Calculated properties

r2SCAN+U run on tetragonal Cs2UO4 (#139) finished: computed minimum direct band gap = 2.39 eV
r2SCAN+rVV10 run on orthorhombic Li3PS4 (#31) finished: computed minimum direct band gap = 3.11 eV
HSE run on orthorhombic (ClO2)PF6 (#35) finished: computed minimum direct band gap = 3.81 eV
HSE run on ZrMo2O8 (C2/m) finished: computed minimum direct band gap = 4.44 eV
HSE run on orthorhombic SrIBr (#62) finished: computed minimum direct band gap = 4.62 eV; vs measured: optical gap 5.7 eV (78 K)
PBE0 run on KIF4 (C2/m) finished: computed minimum direct band gap = 5.34 eV, density = 3.22 g/cm3, energy relative to competing phases = -20 meV/atom
HSE run on tetragonal Li2S (#129) finished: computed minimum direct band gap = 4.71 eV, density = 1.75 g/cm3, energy relative to competing phases = 87 meV/atom; vs measured: Li2S (Fm-3m): density 1.7 g/cm³
HSE run on monoclinic Co4S15 (#6) finished: computed minimum direct band gap = 1.42 eV
HSE run on monoclinic NaAgO2 (#12) finished: computed minimum direct band gap = 2.78 eV, density = 5.13 g/cm3, energy relative to competing phases = 54 meV/atom
HSE06+D3 run on monoclinic SnGeI4 (#10) finished: computed minimum direct band gap = 2.30 eV, computed Eg (with SOC) = 2.11 eV, density = 5.33 g/cm3, energy relative to competing phases = 9 meV/atom
HSE run on orthorhombic KAgZnTe2 (#67) finished: computed minimum direct band gap = 2.27 eV
r²SCAN run on triclinic Na3BaMnO5 (#1) finished: computed minimum direct band gap = 1.55 eV